| crystal | space group | system | functional | remark | result | experimental value |
|---|---|---|---|---|---|---|
| Zr3Al2N | P4132 | - | r2SCAN meta-GGA | - | ΔEf -1.0 eV/atom | - |
| zinc-blende HgSe | F-43m | - | BEEF-vdW | - | isotropic shear modulus 11.5 GPa; polycrystalline elastic modulus E 31.2 GPa; Poisson's ratio of a randomly oriented polycrystal 0.358; elastic stiffness c11 44.5 GPa; elastic stiffness c12 32.6 GPa; elastic stiffness c13 32.6 GPa | shear modulus = 14.8 GPa (isotropic average of measured elastic constants), Poisson's ratio = 0.361 (isotropic average of measured elastic constants), C11 = 69 GPa (0 K, 10 MHz ultrasonic pulse-echo), C12 = 46.4 GPa (ultrasonic) |
| Zn9Ir4Zr11 | Cmmm | - | r2SCAN meta-GGA | - | Fermi-level DOS projected onto Zr 4d orbitals (per eV per Zr atom) 0.67; Fermi-level DOS projected onto Ir 5d orbitals (per eV per Ir atom) 0.27; Fermi-level DOS projected onto Zn 3d orbitals (per eV per Zn atom) 0.010 | - |
| TcBaLi2Cl8 | P-1 | - | HSE06 hybrid DFT | - | calculated Eg 3.0 eV | - |
| AuCsBr6 | P-1 | - | r2SCAN+rVV10 | - | B/G 2.56; longitudinal acoustic velocity 1.97 km/s; transverse sound velocity 1.00 km/s; mean sound speed 1.12 km/s; Debye characteristic temperature 103 K; κph,min 0.21 W/(m·K) | - |
| BiBa2Br | R-3m | on the lattice of Ba2BiI | DD-RSH-CAM | - | calculated Eg 1.8 eV | - |
| PdNiCo6 | Pmm2 | - | optPBE-vdW | - | net magnetic moment μ 1.3 μB/atom | - |
| cubic Y2O3 | Ia-3 | V_Y-H_i | PBE0 | the host may rearrange around v_Y–H_i(+1) | Eb for V_Y[0] + H_i[+] ⇌ (V_Y–H_i)[+] (positive = bound) 1.17 eV | - |
| CdZnS2 | Pmn21 | - | r2SCAN meta-GGA | - | electron Fröhlich coupling constant 0.572; electron polaron binding energy 22 meV; polaron effective mass m*p (electron) 0.20 m_0; hole Fröhlich parameter αh 1.23; hole polaron stabilization energy 48 meV; effective LO phonon energy ħω_LO 38 meV | - |
| Cr8ZnCu3Se16 | R3m | at 600 K | r2SCAN meta-GGA | - | frequency ω at which the normalized cumulative κL of 100 nm grains reaches 50% 55 1/cm; frequency ω at which the normalized cumulative κL of 100 nm grains reaches 90% 117 1/cm | - |
| Al4RhLaGe2 | P4/mmm | - | r2SCAN meta-GGA | - | EFG tensor eigenvalue Vzz for Al 3.37 ×10²¹ V/m²; η of the EFG at Al 0.93; magnitude of the Al quadrupole coupling constant 12.0 MHz; frequency of the uppermost Al NQR line 3.20 MHz; EFG tensor eigenvalue Vzz for Ge 5.01 ×10²¹ V/m²; η of the EFG at Ge 0.00 | - |
| ordered In0.5Al0.5S | I4/mcm | - | r2SCAN meta-GGA | - | B/G 1.46; longitudinal acoustic velocity 4.56 km/s; transverse sound velocity 2.73 km/s; mean sound speed 3.02 km/s; Debye characteristic temperature 317 K; κph,min 0.69 W/(m·K) | - |